amorphous SiZrBOxNy (Si:Zr:B = 69:24:7, O:N = 70:30) by r2SCAN+rVV10 (remark: a learned potential made the glass) -> compressional wave velocity 6.37 km/s, shear sound velocity 3.55 km/s
amorphous SiBOxNy (Si:B = 80:20, O:N = 74:26) by r2SCAN+rVV10 (remark: a learned potential made the glass; the cells have voids) -> compressional wave velocity 6.76 km/s, shear sound velocity 3.91 km/s
amorphous B45Al32P23 oxide by r2SCAN+rVV10 (remark: a learned potential made the glass) -> compressional wave velocity 5.16 km/s, shear sound velocity 3.05 km/s
cubic CoSe₂ in Pa-3, #205 by PBE+D3 -> P-wave velocity 5.27 km/s, transverse sound speed cT 3.15 km/s, characteristic Debye temperature Θ 410 K [measured: Debye temperature = 345 K (calorimetric, low-temperature specific heat)]
rock-salt ClRb in Fm-3m, #225 by LDA -> P-wave velocity 3.36 km/s, transverse sound speed cT 1.78 km/s, characteristic Debye temperature Θ 173 K [measured: longitudinal speed of sound = 3.094 km/s (rock salt, 300 K, Hill average from single-crystal stiffnesses, ultrasonic pulse), transverse speed of sound = 1.662 km/s (rock salt, 300 K, Hill average from single-crystal stiffnesses, ultrasonic pulse), Debye temperature = 161.5 K (NaCl structure, from elastic constants, zero pressure)]
amorphous Si₀.₆₃B₀.₂₁K₀.₁₆O₁.₆₅₅ by r2SCAN+rVV10 (remark: a learned potential made the glass) -> compressional wave velocity 5.12 km/s, shear sound velocity 2.99 km/s
Fe₃Si in Fm-3m, #225 by RPBE -> P-wave velocity 6.60 km/s, transverse sound speed cT 3.42 km/s, characteristic Debye temperature Θ 496 K [measured: Debye temperature = 477 K]
orthorhombic Sb₂Se₃ in Pnma, #62 by optB88-vdW -> P-wave velocity 2.68 km/s, transverse sound speed cT 1.40 km/s, characteristic Debye temperature Θ 146 K [measured: Debye temperature = 240 K (orthorhombic)]
amorphous SiAlBSrOxNy (Si:Al:B:Sr = 58:15:14:13, O:N = 50:50) by r2SCAN+rVV10 (remark: a learned potential made the glass) -> compressional wave velocity 7.06 km/s, shear sound velocity 4.00 km/s
amorphous SiLaBOxNy (Si:La:B = 68:26:6, O:N = 55:45) by r2SCAN+rVV10 (remark: a learned potential made the glass) -> compressional wave velocity 5.80 km/s, shear sound velocity 3.20 km/s
amorphous B30Y26Zr24Si20 oxide by r2SCAN+rVV10 (remark: a learned potential made the glass) -> compressional wave velocity 5.53 km/s, shear sound velocity 3.00 km/s
Ir3Ge7-type Mo₃Sb₇ by optB86b-vdW -> P-wave velocity 4.69 km/s, transverse sound speed cT 2.54 km/s, characteristic Debye temperature Θ 300 K [measured: Debye temperature = 283 K (polycrystal, calorimetric, relaxation calorimetry)]